Calculated properties

chalcopyrite lithium indium ditelluride (LiInTe2) (space group I-42d, #122) was studied in PET-OMAD-S (machine-learned potential), where its wavenumber of the lowest-lying optical phonon at the Brillouin zone centre (negative if imaginary) equals 43.35 cm-1, its direction-averaged CLTE at room temperature equals 13.03 ppm/K, its overall Grueneisen parameter (T = 300 K) equals 0.860, its isobaric heat capacity C_p at room temperature equals 94.64 J/(mol K) and its standard entropy at 298.15 K equals 163.16 J/(mol K).
Within PET-OMAD-S (machine-learned potential), rock-salt ScS (space group Fm-3m) (at 2.5 GPa) is found to have a direction-averaged CLTE at room temperature of 10.92 ppm/K, an overall Grueneisen parameter (T = 300 K) of 1.705, an isobaric heat capacity C_p at room temperature of 44.74 J/(mol K) and a standard entropy at 298.15 K of 48.72 J/(mol K).
Within PBEsol, quasi-harmonic to first order, at constant pressure, with the electrons' part, if any, HfAuAl (space group F-43m) is found to have a constant-pressure heat capacity at room temperature calculated with PBEsol of 70.8 J/(mol K).
ordered Sr0.25Ca0.75S (space group Pm-3m, #221) was studied in PET-OMAD-S (machine-learned potential), where its direction-averaged CLTE at room temperature equals 15.11 ppm/K, its overall Grueneisen parameter (T = 300 K) equals 1.574, its isobaric heat capacity C_p at room temperature equals 47.54 J/(mol K) and its standard entropy at 298.15 K equals 60.46 J/(mol K).
the lanthanum technetium phosphide LaTc2P2 (space group I4/mmm, #139) was studied in PBEsol, quasi-harmonic to first order, at constant pressure, where its constant-pressure heat capacity at room temperature calculated with PBEsol equals 114.5 J/(mol K).
Within PET-OMAD-S (machine-learned potential), the Rh-Al compound RhAl3 (space group P-6m2, #187) is found to have a standard entropy at 298.15 K of 107.16 J/(mol K).
the tantalum iridium germanide TaIrGe (space group F-43m, #216) (element: Ge) was studied in PBEsol, harmonic, where its edge ratio ν_high/ν_low of the lowest-frequency vibrational band gap calculated with PBEsol (1 if no gap opens) equals 1.06, its harmonic ZPVE at the GGA-PBEsol level equals 31.3 meV per atom, its vibrational entropy at 298 K (PBEsol) equals 97.2 J/(mol K), its normalized first moment of the Ge partial phonon DOS (PBEsol) equals 193 cm-1, its PBEsol average force constant of germanium equals 166 N/m and its one-dimensional root mean square displacement of germanium atoms at 0 K (PBEsol) equals 0.0363 Å.
In the lab, HfN (Fm-3m) shows a linear thermal expansion coefficient of 6.9 10⁻⁶/K (cubic B1, 273 to 1273 K), a heat capacity of 40.4 J/(mol K) and a standard entropy of 45.2 J/(mol K) (cubic, 298 K). B1 hafnium(III) nitride (HfN) was studied in PET-OMAD-S (machine-learned potential), where its direction-averaged CLTE at room temperature equals 5.425 ppm/K, its overall Grueneisen parameter (T = 300 K) equals 1.503, its isobaric heat capacity C_p at room temperature equals 39.38 J/(mol K) and its standard entropy at 298.15 K equals 44.52 J/(mol K).
Ca4BiTe2I (space group Cmmm, #65) was studied in a learned potential, harmonic, on a structure that the potential relaxed and DFT didn't, where its upper-to-lower edge frequency ratio of the lowest phonon band gap (machine-learning potential, 1 if no gap) equals 1.19, its MLIP zero-point energy E_ZPE equals 21.7 meV per atom and its vibrational entropy at 298 K from a machine-learning potential equals 342.4 J/(mol K).
Within PET-OMAD-S (machine-learned potential), lithium aluminum ditelluride (LiAlTe2) (space group I-42d, #122) is found to have a wavenumber of the lowest-lying optical phonon at the Brillouin zone centre (negative if imaginary) of 44.17 cm-1, a direction-averaged CLTE at room temperature of 12.71 ppm/K, an overall Grueneisen parameter (T = 300 K) of 0.859, an isobaric heat capacity C_p at room temperature of 91.76 J/(mol K) and a standard entropy at 298.15 K of 142.84 J/(mol K).
the Zr-Cu-Be compound ZrCu2Be3 (space group P6/mmm, #191) was studied in r²SCAN, harmonic, at constant volume, where its r2SCAN harmonic phonon heat capacity at 298 K equals 121.8 J/(mol K).
Within PET-OMAD-S (machine-learned potential), CuAu-type NbIr is found to have a wavenumber of the lowest-lying optical phonon at the Brillouin zone centre (negative if imaginary) of 148.9 cm-1, a direction-averaged CLTE at room temperature of 8.536 ppm/K, a CTE perpendicular to c at room temperature of 5.250 ppm/K, a linear thermal expansion coefficient parallel to the c axis at room temperature of 15.11 ppm/K, an overall Grueneisen parameter (T = 300 K) of 2.515 and an isobaric heat capacity C_p at room temperature of 48.82 J/(mol K).
Within DFT (PBEsol), CaAgTeF (space group P4/nmm, #129) is found to have a wavenumber of the lowest-lying optical phonon at the Brillouin zone centre (negative if imaginary) of 57.20 cm-1, a relative permittivity ε_r (electronic contribution, averaged over directions) of 7.314, a direction-averaged CLTE at room temperature of 20.31 ppm/K, an overall Grueneisen parameter (T = 300 K) of 1.851, an isobaric heat capacity C_p at room temperature of 98.28 J/(mol K) and a standard entropy at 298.15 K of 152.36 J/(mol K).
As measured, SrWO4 (I41/a) has a linear thermal expansion coefficient of 10.5 10⁻⁶/K (scheelite, single crystal, along a), a heat capacity of 125.5 J/(mol K) (298 K) and a standard entropy of 138 J/(mol K) (tetragonal). Within PET-OMAD-S (machine-learned potential), scheelite strontium tungsten oxide (SrWO4) (space group I4_1/a, #88) is found to have a wavenumber of the lowest-lying optical phonon at the Brillouin zone centre (negative if imaginary) of 66.00 cm-1, a direction-averaged CLTE at room temperature of 11.52 ppm/K, an overall Grueneisen parameter (T = 300 K) of 1.072, an isobaric heat capacity C_p at room temperature of 117.00 J/(mol K) and a standard entropy at 298.15 K of 144.00 J/(mol K).
Measurements on SrO (Fm-3m) find a heat capacity of 45 J/(mol K) (298.15 K, evaluated compilation). Within r²SCAN, quasi-harmonic to first order, at constant pressure, with the electrons' part, if any, rock-salt strontium monoxide (SrO) (space group Fm-3m, #225) is found to have a r2SCAN-calculated heat capacity Cp at room temperature of 45.6 J/(mol K).
Experiment gives TiH2 (I4/mmm) a heat capacity of 30.3 J/(mol K) (298.15 K) and a standard entropy of 29.7 J/(mol K) (298.15 K). Experiment gives TiH2 (Fm-3m) a linear thermal expansion coefficient of 12.53 10⁻⁶/K (powder, 303 to 673 K, in-situ EXAFS). epsilon-TiH2 (space group I4/mmm) was studied in PET-OMAD-S (machine-learned potential), where its direction-averaged CLTE at room temperature equals 11.04 ppm/K, its overall Grueneisen parameter (T = 300 K) equals 2.045, its isobaric heat capacity C_p at room temperature equals 28.164 J/(mol K) and its standard entropy at 298.15 K equals 27.627 J/(mol K).